Calculated properties

According to r²SCAN+rVV10, trigonal Ca3Mg2Cu2Sb4 (P-3m1, #164) has a bulk modulus of 53 GPa. At the r2SCAN meta-GGA level, orthorhombic Ca2Mg2Zn (Cmc21, #36) shows a bulk modulus of 30 GPa. At the r2SCAN meta-GGA level, cubic ZrNi4Pd (F-43m, #216) shows a bulk modulus of 201 GPa. Measurements on Sb2Te3 (R-3m) find a bulk modulus of 30.2 GPa (powder, high-pressure X-ray diffraction). According to r²SCANh, Reuss's bound, as under hydrostatic pressure, rhombohedral antimony(III) telluride has a bulk modulus of 17 GPa. Experimentally, PbZrO3 (Pbam) has a bulk modulus of 102 GPa. According to r2SCAN meta-GGA, monoclinic PZO (P21/c, #14) has a bulk modulus of 92 GPa. At the r2SCAN meta-GGA level, tetragonal Cu2CdSiSe4 (I-42m, #121) shows a bulk modulus of 67 GPa. Experiment gives MnSi (P213) a bulk modulus of 167 GPa (X-ray diffraction in a diamond anvil cell). At the r2SCAN meta-GGA level, B20 MnSi (P213) shows a bulk modulus of 189 GPa. According to r2SCAN meta-GGA, hexagonal ScTaN2 (P63/mmc, #194) has a bulk modulus of 293 GPa. As measured, MoN2 (3-layer polytype, R3m) has a bulk modulus of 77 GPa (powder, 300 K, synchrotron XRD in diamond-anvil cell). At the r2SCAN meta-GGA level, hexagonal molybdenum dinitride (P-6m2, #187) shows a bulk modulus of 349 GPa. At the r²SCAN+rVV10 level, rhombohedral ZnBe4Te5 (R3m, #160) shows a bulk modulus of 59 GPa. According to r2SCAN meta-GGA, rhombohedral Sr2Rh3Ga (R-3m, #166) has a bulk modulus of 103 GPa. As measured, NiSO4·H2O (C2/c) has a bulk modulus of 60 GPa (monoclinic kieserite type (alpha), high-pressure crystallography). At the HSEsol level, dwornikite (NiSO4·H2O) shows a bulk modulus of 71 GPa. According to HSE06 hybrid DFT, trigonal Hf6N6TeS2 (P-31m, #162) has a bulk modulus of 167 GPa. According to r2SCAN meta-GGA, orthorhombic ScRhPdPt (Pmmm, #47) has a bulk modulus of 193 GPa. At the r2SCAN meta-GGA level, rhombohedral MgZr2CN2 (R3m, #160) shows a bulk modulus of 190 GPa. According to DFT-LDA, tetragonal Cd4HgO5 (I4/m, #87) has a bulk modulus of 162 GPa. According to HSE06 hybrid DFT, tetragonal ZrAgSi2 (P4/nmm, #129) has a bulk modulus of 127 GPa. According to DFT (PBEsol), LaMgZn2Al2 (P-3m1) has a bulk modulus of 68 GPa. At the r2SCAN meta-GGA level, rhombohedral TbOF shows a bulk modulus of 151 GPa. At the DFT (PBEsol) level, cubic GdAu2Pb (Fm-3m, #225) shows a bulk modulus of 92 GPa. At the r2SCAN meta-GGA level, YMoN3 (C2/c) shows a bulk modulus of 60 GPa. According to r²SCAN+rVV10, monoclinic MgAs2S4 (C2/m, #12) has a bulk modulus of 27 GPa. According to r2SCAN meta-GGA, orthorhombic Hf2Zn2In (Cmmm, #65) has a bulk modulus of 117 GPa. According to r2SCAN meta-GGA, orthorhombic Ru2PdAl3 (Cmmm, #65) has a bulk modulus of 207 GPa. According to r2SCAN meta-GGA, tetragonal SrIn8 (I4/mmm, #139) has a bulk modulus of 38 GPa. At the r2SCAN meta-GGA level, tetragonal MgGa2GeN4 (I-4, #82) shows a bulk modulus of 182 GPa. At the r2SCAN meta-GGA level, K2Hf(PO4)2 (P-3) shows a bulk modulus of 44 GPa. At the r2SCAN meta-GGA level, rhombohedral HgMg3S3Te (R3m, #160) shows a bulk modulus of 52 GPa. According to r2SCAN meta-GGA, monoclinic Sr2AlSn3 (Cm, #8) has a bulk modulus of 39 GPa. At the r2SCAN meta-GGA level, rhombohedral Sc4Pd2CuAl (R-3m, #166) shows a bulk modulus of 103 GPa. According to DFT (PBEsol), hexagonal Ti3Ir2NiGa3 (P-62m, #189) has a bulk modulus of 190 GPa. At the r2SCAN meta-GGA level, Mg2(AsO4)F (Cc) shows a bulk modulus of 110 GPa.